First-principles data

HISS gives NpOs2Si2 (space group I4/mmm, No. 139) a calculated E_g of 0.00 eV.

HSE12s predicts that alpha-Sn (space group Fd-3m, No. 227) has a calculated E_g of 0.00 eV. Experiment gives it a band gap of 0.0 eV (α, 0 K).

HSE predicts that ordered Ba0.5Sr0.5ScTe3 (space group Cm, No. 8) has a calculated E_g of 1.74 eV.

r²SCAN+U predicts that Rb2PuI2Br4 (space group C2/m) has a calculated E_g of 1.05 eV.

r²SCAN gives BaCa2LaAu (space group P4/mmm, No. 123) a calculated E_g of 0.00 eV.

WC gives ordered CdSe0.8Te0.2 (space group I4/mmm, No. 139) a calculated E_g of 0.00 eV. Measurements on CdSe0.8Te0.2 (alloy, P63mc) find a band gap of 1.56 eV (film, optical absorption).

optB88-vdW predicts that NaCaIrH6 (space group I-4m2) has a calculated E_g of 3.38 eV.

HSE predicts that Mo2TiS5Se (space group Cm) (on the lattice of Hf2TiS5Se) has a calculated E_g of 0.00 eV.

HSE gives the (11-20) surface plane of CaIrGaAl (space group R3m, No. 160) (17.1 Å thin film) a calculated E_g of 0.00 eV.

HSE06+D3 predicts that C26H26O2N10S14 (space group P-1, No. 2) has a calculated E_g of 1.39 eV.

HSE predicts that ordered Mg0.75Cd0.25Te (space group P-43m, No. 215) has a calculated E_g of 2.76 eV. Measurements on Mg0.75Cd0.25Te (alloy, F-43m) find a band gap of 2.8 eV (film).

HSE predicts that CuHgSi3P5 (space group C2, No. 5) has a calculated E_g of 1.20 eV.

HSE gives CsFeAl2F9 (space group C2/c, No. 15) a calculated E_g of 4.51 eV.

PBEsol+SOC predicts that HfScCu (space group I4mm, No. 107) (using the HfTiCu cell parameters) has a calculated E_g of 0.00 eV.

AM05 gives ordered W0.5Mo0.5 (space group Cmmm, No. 65) a calculated E_g of 0.00 eV.

HSE gives RhSnTe (space group Pbca, No. 61) a calculated E_g of 0.40 eV.

HSE gives rhombohedral NaNbO3 (space group R3c, No. 161) a calculated E_g of 4.30 eV. Measurements on NaNbO3 (orthorhombic perovskite, Pbcm) find a band gap of 3.45 eV.

r²SCAN+rVV10 predicts that Ni2BiPTe2 (space group Pm) has a calculated E_g of 0.00 eV.

HSE gives PbSnPoSe (space group R3m) a calculated E_g of 0.27 eV.

evGW0@r²SCAN predicts that Al4B2N2As3P (space group P1, No. 1) (at p = 10 GPa) has a calculated E_g of 0.81 eV.

r²SCAN+rVV10 gives TlCdSF (space group R-3m, No. 166) a calculated E_g of 1.79 eV.

HSE gives In3Se2 (space group Fdd2) a calculated E_g of 0.00 eV.

HSE predicts that Ni2PdPtGe2 (space group P4mm, No. 99) has a calculated E_g of 0.00 eV.

HSE gives C12H8CuN10 (space group P21/c, No. 14) a calculated E_g of 4.00 eV.

HSE predicts that BaSrTiTe4 (space group P21/m, No. 11) has a calculated E_g of 1.86 eV.

HSE predicts that AcBiTiO6 (space group P-31c, No. 163) has a calculated E_g of 3.33 eV.

HSE gives La3Se4 (space group I-43d, No. 220) a calculated E_g of 0.00 eV. As measured, it has a band gap of 0 eV (a metal, no gap).

vdW-DF3-opt1 gives TaMo3 (space group Immm) (+2% uniaxial strain along [001]) a calculated E_g of 0.00 eV.

HISS predicts that Mg5Zn (space group Amm2) (+2% biaxial strain in the (100) plane) has a calculated E_g of 0.00 eV.

HSE predicts that Cs2Mn(SO4)F3 (space group P21/c, No. 14) has a calculated E_g of 3.65 eV.

HSE predicts that ErFe2Si2 (space group I4/mmm, No. 139) has a calculated E_g of 0.00 eV.

r²SCAN gives Nb2Co3Cu (space group R-3m, No. 166) ((10-10) plane strained biaxially by -1%) a calculated E_g of 0.00 eV.